compound	unit cell volume (experimental)
ThO2 (Fm-3m, Z = 4, 298 K, powder XRD)	175.5 Å³, or 14.63 Å³ per atom
LiClO4 (Pnma, 24 atoms per cell, 173 K, diffraction)	285.8 Å³, or 11.91 Å³ per atom
Rb2ReF6 (trigonal, P-3m1, Z = 1)	149.2 Å³, or 16.58 Å³ per atom
Ni20Al3B6 (τ, cF116, Fm-3m, Z = 4)	1151 Å³, or 9.92 Å³ per atom
Ce9Ni26P12 (P-6m2, Z = 1, diffraction)	715.1 Å³, or 15.21 Å³ per atom
Ti2CuS4 (Fd-3m, 56 atoms per cell, 293 K, diffraction)	1002 Å³, or 17.89 Å³ per atom
Ca3BN3 (P4/mmm, Z = 1, diffraction)	103.5 Å³, or 14.78 Å³ per atom
Lu6RuTe2 (P-62m, Z = 1, Guinier powder X-ray diffraction)	217.5 Å³, or 24.17 Å³ per atom